Computed values

We ran r2SCAN+rVV10 on orthorhombic NiBi2 (Pnma) and found that its energy above hull is 13 meV/atom, its cohesive energy is 3.32 eV/atom, its states at Fermi level is 0.44 per eV per atom, its unenhanced Sommerfeld coefficient is 3.12 mJ/(mol K²), its density is 11.3 g/cm³ and its formation energy with spin-orbit coupling is 0.058 eV/atom. We ran DFT-r2SCAN on orthorhombic CaIn3Sn2 (Cmmm) and found that its energy above hull is 129 meV/atom, its cohesive energy is 2.80 eV/atom, its states at Fermi level is 0.54 per eV per atom, its unenhanced Sommerfeld coefficient is 7.68 mJ/(mol K²), its density is 6.45 g/cm³ and its formation energy with spin-orbit coupling is -0.168 eV/atom. When tetragonal Ti5MnFe4 (P4/mmm) is calculated with DFT-r2SCAN, the energy above hull is 7 meV/atom, the cohesive energy is 4.74 eV/atom, the states at Fermi level is 0.32 per eV per atom, the unenhanced Sommerfeld coefficient is 7.6 mJ/(mol K²) and the density is 6.73 g/cm³. We ran DFT-r2SCAN on monoclinic Co6Zn5Ge (P2/m) and found that its energy above hull is 85 meV/atom, its cohesive energy is 3.28 eV/atom, its states at Fermi level is 0.29 per eV per atom, its unenhanced Sommerfeld coefficient is 8.3 mJ/(mol K²) and its density is 8.51 g/cm³. We ran r2SCAN+rVV10 on tetragonal PuSn2Sb (P4/mmm) and found that its energy above hull is 11 meV/atom, its cohesive energy is 3.85 eV/atom, its states at Fermi level is 0.68 per eV per atom, its unenhanced Sommerfeld coefficient is 6.40 mJ/(mol K²), its density is 9.87 g/cm³ and its formation energy with spin-orbit coupling is -0.463 eV/atom. We ran DFT-r2SCAN on monoclinic Mg2ScNb3N6 (C2/m) and found that its energy above hull is 95 meV/atom, its cohesive energy is 6.03 eV/atom, its states at Fermi level is 0.36 per eV per atom, its unenhanced Sommerfeld coefficient is 10.1 mJ/(mol K²) and its density is 5.97 g/cm³. We ran r2SCAN+rVV10 on monoclinic copper antimony diselenide (CuSbSe2) (Cm) and found that its energy above hull is 115 meV/atom, its cohesive energy is 3.21 eV/atom, its states at Fermi level is 0.10 per eV per atom, its unenhanced Sommerfeld coefficient is 0.96 mJ/(mol K²), its density is 5.41 g/cm³ and its formation energy with spin-orbit coupling is -0.127 eV/atom. In experiments on CuSbSe2 (Pnma), the formation enthalpy is -98.4 kJ/mol, or -0.255 eV per atom (at 298 K, by electromotive force measurements). We ran DFT-r2SCAN on tetragonal Ti2WAl (P4/mmm) and found that its energy above hull is 0.0 meV/atom, its cohesive energy is 5.53 eV/atom, its states at Fermi level is 0.53 per eV per atom, its unenhanced Sommerfeld coefficient is 5.04 mJ/(mol K²), its density is 7.90 g/cm³ and its formation energy with spin-orbit coupling is -0.283 eV/atom. We ran r2SCAN+rVV10 on orthorhombic Y4AlTe3 (Cmmm) and found that its energy above hull is 39 meV/atom, its cohesive energy is 4.87 eV/atom, its states at Fermi level is 0.43 per eV per atom, its unenhanced Sommerfeld coefficient is 8.08 mJ/(mol K²), its density is 5.51 g/cm³ and its formation energy with spin-orbit coupling is -1.284 eV/atom. When Y4RuGe8 (Pmm2) is calculated with DFT-r2SCAN, the energy above hull is 72 meV/atom, the cohesive energy is 4.77 eV/atom, the states at Fermi level is 0.50 per eV per atom, the unenhanced Sommerfeld coefficient is 15.2 mJ/(mol K²) and the density is 6.38 g/cm³. When monoclinic Dy3Sc2S7 (C2/m) is calculated with DFT-r2SCAN, the energy above hull is 7 meV/atom, the states at Fermi level is 0.11 per eV per atom, the unenhanced Sommerfeld coefficient is 3.2 mJ/(mol K²) and the density is 5.25 g/cm³. When monoclinic La4B4ICl4 (C2/m) is calculated with r2SCAN+rVV10, the energy above hull is 0.0 meV/atom, the cohesive energy is 5.46 eV/atom, the states at Fermi level is 0.07 per eV per atom, the unenhanced Sommerfeld coefficient is 2.1 mJ/(mol K²), the density is 4.78 g/cm³ and the formation energy with spin-orbit coupling is -1.703 eV/atom. When tetragonal Mo5Sb4 (I4/m) is calculated with DFT-r2SCAN, the energy above hull is 55 meV/atom, the cohesive energy is 4.20 eV/atom, the states at Fermi level is 0.56 per eV per atom, the unenhanced Sommerfeld coefficient is 11.97 mJ/(mol K²), the density is 9.01 g/cm³ and the formation energy with spin-orbit coupling is 0.058 eV/atom. We ran DFT-r2SCAN on cubic LaPd4Ag (F-43m) and found that its energy above hull is 17 meV/atom, its cohesive energy is 4.43 eV/atom, its states at Fermi level is 0.86 per eV per atom, its unenhanced Sommerfeld coefficient is 12.12 mJ/(mol K²) and its density is 10.12 g/cm³. When orthorhombic TaPt6Cu5 (Cmmm) is calculated with DFT-r2SCAN, the energy above hull is 0.0 meV/atom, the cohesive energy is 5.51 eV/atom, the states at Fermi level is 0.33 per eV per atom, the unenhanced Sommerfeld coefficient is 9.4 mJ/(mol K²), the density is 16.56 g/cm³ and the formation energy with spin-orbit coupling is -0.365 eV/atom. When tetragonal CaIr2GaP (P4/nmm) is calculated with DFT-r2SCAN, the energy above hull is 3 meV/atom, the cohesive energy is 5.37 eV/atom, the states at Fermi level is 0.39 per eV per atom, the unenhanced Sommerfeld coefficient is 4.60 mJ/(mol K²), the density is 10.42 g/cm³ and the formation energy with spin-orbit coupling is -0.841 eV/atom. When orthorhombic CaMgIr (Pnma) is calculated with DFT-r2SCAN, the energy above hull is 63 meV/atom, the cohesive energy is 4.00 eV/atom, the states at Fermi level is 0.45 per eV per atom, the unenhanced Sommerfeld coefficient is 3.18 mJ/(mol K²), the density is 6.86 g/cm³ and the formation energy with spin-orbit coupling is -0.320 eV/atom. When hexagonal Y3PtAgAuIn3 (P-6) is calculated with DFT-r2SCAN, the energy above hull is 0.0 meV/atom, the cohesive energy is 4.36 eV/atom, the states at Fermi level is 0.35 per eV per atom, the unenhanced Sommerfeld coefficient is 7.29 mJ/(mol K²), the density is 9.13 g/cm³ and the formation energy with spin-orbit coupling is -0.867 eV/atom. When tetragonal Eu5Si3H (I422) is calculated with DFT-r2SCAN, the energy above hull is 1 meV/atom, the cohesive energy is 3.65 eV/atom, the states at Fermi level is 1.05 per eV per atom, the unenhanced Sommerfeld coefficient is 22.41 mJ/(mol K²) and the density is 6.20 g/cm³. We ran DFT-r2SCAN on tetragonal rhodium dioxide (RhO2) (P4_2/mnm) and found that its energy above hull is 0.0 meV/atom, its cohesive energy is 4.66 eV/atom, its states at Fermi level is 0.44 per eV per atom, its unenhanced Sommerfeld coefficient is 3.09 mJ/(mol K²) and its density is 7.18 g/cm³. Measurements on RhO2 (P42/mnm) find a density of 7.2 g/cm³. We ran r2SCAN+rVV10 on monoclinic LiTa2Te4 (C2/m) and found that its energy above hull is 3 meV/atom, its cohesive energy is 4.63 eV/atom, its states at Fermi level is 0.32 per eV per atom, its unenhanced Sommerfeld coefficient is 5.32 mJ/(mol K²), its density is 8.46 g/cm³ and its formation energy with spin-orbit coupling is -0.579 eV/atom. We ran DFT-r2SCAN on monoclinic Y5Ni2 (C2/c) and found that its energy above hull is 6 meV/atom, its cohesive energy is 4.50 eV/atom, its states at Fermi level is 1.12 per eV per atom, its unenhanced Sommerfeld coefficient is 18.48 mJ/(mol K²) and its density is 5.20 g/cm³. We ran DFT-r2SCAN on tetragonal V2MoGe (P4_2/mmc) and found that its energy above hull is 20 meV/atom, its cohesive energy is 5.06 eV/atom, its states at Fermi level is 0.39 per eV per atom, its unenhanced Sommerfeld coefficient is 3.64 mJ/(mol K²) and its density is 8.09 g/cm³. We ran DFT-r2SCAN on rhombohedral Ca2YCu9 (R-3m) and found that its energy above hull is 19 meV/atom, its cohesive energy is 3.74 eV/atom, its states at Fermi level is 0.49 per eV per atom, its unenhanced Sommerfeld coefficient is 13.9 mJ/(mol K²) and its density is 6.54 g/cm³. When Ti2Ru3Al (P4/mmm) is calculated with DFT-r2SCAN, the energy above hull is 11 meV/atom, the cohesive energy is 6.15 eV/atom, the states at Fermi level is 0.42 per eV per atom, the unenhanced Sommerfeld coefficient is 5.88 mJ/(mol K²) and the density is 8.40 g/cm³. When PaOsSn (P-62m) is calculated with DFT-r2SCAN, the energy above hull is 0.0 meV/atom, the cohesive energy is 6.37 eV/atom, the states at Fermi level is 0.37 per eV per atom, the unenhanced Sommerfeld coefficient is 2.58 mJ/(mol K²), the density is 14.14 g/cm³ and the formation energy with spin-orbit coupling is -0.480 eV/atom. We ran DFT-r2SCAN on Y4Si7 (Pmm2) and found that its energy above hull is 81 meV/atom, its cohesive energy is 5.09 eV/atom, its states at Fermi level is 0.39 per eV per atom, its unenhanced Sommerfeld coefficient is 10.0 mJ/(mol K²) and its density is 4.15 g/cm³. When orthorhombic La6PdAg5 (Cmmm) is calculated with DFT-r2SCAN, the energy above hull is 21 meV/atom, the cohesive energy is 3.85 eV/atom, the states at Fermi level is 0.81 per eV per atom, the unenhanced Sommerfeld coefficient is 22.8 mJ/(mol K²) and the density is 7.51 g/cm³. When hexagonal Ti2SbP (P6_3/mmc) is calculated with DFT-r2SCAN, the energy above hull is 0.0 meV/atom, the cohesive energy is 4.84 eV/atom, the states at Fermi level is 0.35 per eV per atom, the unenhanced Sommerfeld coefficient is 3.28 mJ/(mol K²), the density is 5.72 g/cm³ and the formation energy with spin-orbit coupling is -1.016 eV/atom. When Sc5SnSi2 (I4/mcm) is calculated with DFT-r2SCAN, the energy above hull is 30 meV/atom, the cohesive energy is 4.85 eV/atom, the states at Fermi level is 0.94 per eV per atom, the unenhanced Sommerfeld coefficient is 17.68 mJ/(mol K²), the density is 3.96 g/cm³ and the formation energy with spin-orbit coupling is -0.761 eV/atom. When ScZrZn (I4mm) is calculated with DFT-r2SCAN, the energy above hull is 49 meV/atom, the cohesive energy is 3.95 eV/atom, the states at Fermi level is 1.13 per eV per atom, the unenhanced Sommerfeld coefficient is 7.95 mJ/(mol K²) and the density is 5.49 g/cm³. We ran DFT-r2SCAN on monoclinic La6Pt3Ag (P2_1/m) and found that its energy above hull is 57 meV/atom, its cohesive energy is 5.16 eV/atom, its states at Fermi level is 1.00 per eV per atom, its unenhanced Sommerfeld coefficient is 23.5 mJ/(mol K²), its density is 8.01 g/cm³ and its formation energy with spin-orbit coupling is -0.794 eV/atom.